First-principles data

formula  symmetry  system  functional  remark  result  measured
Sr8As5H  I-4  -  r2SCAN+rVV10  -  energy above hull (E_hull) 44 meV/atom; cohesion energy 3.64 eV/atom; volumetric mass density 4.33 g/cm³  -
Tl2SiS4  P-1  -  r2SCAN+rVV10  -  mean atomic volume 25.9 Å3/atom  -
tetragonal CdIn2GeAs4  I-42m, tetragonal  antisite germanium on the indium sublattice  DFT-HSE06  -  ε(+1/0) − E_v 0.47 eV; E_c − ε(+1/0) 0.00 eV  -
GdPt2  Fd-3m  -  DFT-r2SCAN  -  ⟨V_Bader⟩(Gd) 16.5 Å^3; ⟨V_Bader⟩(Pt) 20.0 Å^3  -
monoclinic BaSrCa4SeTe5  Cm, monoclinic  superlattice period 1 + 1  PET-OMAD-S+D3(BJ) (machine-learned potential)  -  Hill shear modulus 25.17 GPa; aggregate Young's modulus Y (VRH) 62.91 GPa; highest Γ-point phonon frequency of the simulation cell 212.4 cm⁻¹; ν_H 0.250; speed of sound (longitudinal, polycrystalline) 3.922 km/s; v_t (polycrystal) 2.265 km/s  -
Ba8Ga2Sn  C2/m  -  DFT-r2SCAN  -  Sn 5s orbital occupancy per atom 1.8; mean energy of the filled tin 5s states measured from the Fermi level -6.68 eV; Sn 5p orbital occupancy per atom 4.2; mean energy of the filled tin 5p states measured from the Fermi level -1.34 eV  -
Cu(Bi) alloy at 800 K  -  -  DFT-r2SCAN  -  GB segregation free energy -1.02 eV; E_seg,min -1.52 eV; solute misfit volume 16.3 Å^3  -
rhombohedral EuOF  -  for T = 600 K  DFT-r2SCAN  -  a-axis lattice thermal conductivity 4.5 W/mK; b-axis lattice thermal conductivity 4.5 W/mK; κ_L along c 3.1 W/mK  -
monoclinic CrPSe3  P2_1/m, monoclinic  -  r2SCAN+rVV10  -  C44 -0.2 GPa; C55 8.5 GPa; C66 27.6 GPa; C15 -1.4 GPa; C25 0.0 GPa; C35 0.1 GPa  -
LaRu2P2  I4/mmm  -  DFT-r2SCAN  -  resistivity at 300 K with current parallel to a 66 μΩ cm; c-axis resistivity at 300 K 26 μΩ cm  resistivity = 110 μΩ cm (in the basal plane, 300 K, as recorded in the Material Properties Open Database)
SrSi/Si(100) interface, with F segregated at the interface  -  -  DFT-r2SCAN  -  interface energy per unit area -0.77 J m⁻²  -
LaZrSn  I4/mmm  -  DFT-r2SCAN  -  450 nm reflectance 43 %; 550 nm reflectance 44 %; 633 nm reflectance 48 %; 650 nm reflectance 49 %  -
interface between Ca3W and amorphous Al2O3  -  -  DFT-r2SCAN  a learned potential made the glass; this method failed a lab check: effective work function on HfO₂  EWF 3.262 eV  -
monoclinic Zr7NbNi8BAs7  Pm, monoclinic  -  DFT-PBEsol  -  mean atomic volume 14.5 Å3/atom  -
rhombohedral ordered Mg0.5Zn0.5Se  R3m, rhombohedral  -  PET-OMat-S (machine-learned potential)  without LO-TO splitting  top zone-centre optical mode 282 cm⁻¹  -
cubic ordered Mg0.75Zn0.25S  P-43m, cubic  -  DFT-r2SCAN  -  highest thickness-shear piezoelectric coupling K² 3.4 %; maximum e_31,f of a clamped film 0.27 C/m2; max. energy harvesting FoM 1.2 GPa  -
gamma-CuCl  -  -  the RPA on formation and cohesion (on r2SCAN's orbitals)  -  formation energy in the random phase approximation -0.64 eV/atom; E_coh (RPA) 2.85 eV/atom  formation enthalpy = -136 kJ/mol (298.16 K), cohesive energy = 143 kcal/mol (four-coordinate structure)
rhombohedral Au2AsSe  R-3m, rhombohedral  -  DFT-HSE06  -  formation energy per atom 0.16 eV/atom  -
orthorhombic Ce2HfVN5  Cmc2_1, orthorhombic  -  DFT-r2SCAN  -  formation energy per atom -1.62 eV/atom  -
triclinic C9H8CuN4O3  P-1, triclinic  -  r2SCAN+rVV10 shifted to the HSE06 gap  -  refractive index n (λ → ∞) 1.74; electronic dielectric constant 3.04; refractive index at 589 nm 1.78; Δn(λ → ∞) 0.467; Δn(589 nm) 0.509; Abbe coefficient 24  -
cubic Ba3PCl3  Pm-3m, cubic  -  DFT-PBEsol  -  m_h* (harmonic average over directions) 0.337 mₑ; Hill shear modulus 17.82 GPa; aggregate Young's modulus Y (VRH) 45.16 GPa; elastic stiffness coefficient c11 78.22 GPa; elastic stiffness coefficient c12 9.47 GPa  -
La2TcO5  I4/m  -  DFT-HSE06  -  computed energy band gap 1.93 eV  -
Ca2AgAu4Si3  P-4m2  -  DFT-r2SCAN  -  wavelength at the reflectance minimum 740 nm; R_min at the reflectivity dip 52 %  -
tetragonal Cs2FeBrF6  I4/mmm, tetragonal  [110] axis strained uniaxially by +2.4%  HSE12  -  computed energy band gap 3.73 eV  -